First-principles data

With PBE, we obtain for orthorhombic La<sub>2</sub>SbO<sub>2</sub> (Cmce, No. 64) a calculated minimum direct energy gap of 0.81 eV.

Calculations on monoclinic Na<sub>3</sub>AlCr<sub>2</sub>O<sub>6</sub> (Cm, No. 8) with PBE yield a calculated minimum direct energy gap of 2.38 eV.

With PBE+D3(BJ), we obtain for a two-dimensional crystal of monoclinic BiSb<sub>3</sub>S<sub>3</sub>Te<sub>3</sub> (Cm, No. 8) (layer count 1) a cleaving energy of 0.5 J m-2.

With PBEsol, we obtain for tetragonal BaNbO<sub>2</sub>N (P4mm, No. 99) a formation enthalpy of -2.3 eV atom⁻¹.

With r2SCAN, we obtain for orthorhombic Li<sub>2</sub>Mn<sub>4</sub>CdP<sub>4</sub> (Pmm2, No. 25) a volume per atom of 19 A^3/atom.

With r2SCAN, we obtain for orthorhombic Cs<sub>2</sub>TiO<sub>3</sub> (cesium metatitanate) (Cmcm, No. 63) a formation enthalpy of -2.6 eV atom⁻¹.

With r²SCAN+rVV10, we obtain for orthorhombic KHf<sub>2</sub>Te<sub>6</sub> (Amm2, No. 38) a net spin moment of 0.0 Bohr magnetons per atom.

Calculations on CdPd (P-6m2) with r2SCAN yield a volume per atom of 17 A^3/atom. As measured, CdPd (P4/mmm) has a volume of 16.64 Å³/atom (diffraction).

Calculations on tetragonal ZnC<sub>4</sub>O<sub>4</sub> (zinc squarate) (I-4, No. 82) with r²SCAN+rVV10 yield a crystal density of 2.98 g/cc, an E<sub>compound</sub> − E<sub>competing</sub> phases of 393 meV atom⁻¹ and a cohesive energy of 5.62 eV atom⁻¹.

Calculations on LiScTiO4 (Pmc21) with r2SCAN yield a crystal density of 3.63 g/cc and a cohesive energy of 6.38 eV atom⁻¹.

With r²SCAN+U, we obtain for LiMnFeO4 (Pmn21) a formation enthalpy of -1.9 eV atom⁻¹.

With r²SCAN+U, we obtain for NiO (P63/mmc) a formation enthalpy of -1.2 eV atom⁻¹. When NiO (α) is measured, the formation enthalpy is -240.6 kJ/mol (298 K).

Calculations on hexagonal Li<sub>2</sub>PtSi<sub>3</sub> (P6<sub>3</sub>/mmc, No. 194) with r2SCAN yield a volume per atom of 14 A^3/atom.

With PBEsol, we obtain for cubic NiCu<sub>2</sub>Pt (F-43m, No. 216) (remark: without LO-TO splitting) a highest phonon wavenumber at q = 0 (without LO–TO splitting) of 225 cm^-1.

Calculations on cubic RbCaYF<sub>6</sub> (F-43m, No. 216) with r2SCAN yield a volume per atom of 19 A^3/atom.

With PET-MAD-S 1.6 (machine-learned potential), we obtain for cubic Ca<sub>3</sub>NSb (Pm-3m, No. 221) a volume per atom of 23 A^3/atom. In experiments on it, the volume is 22.87 Å³/atom (diffraction).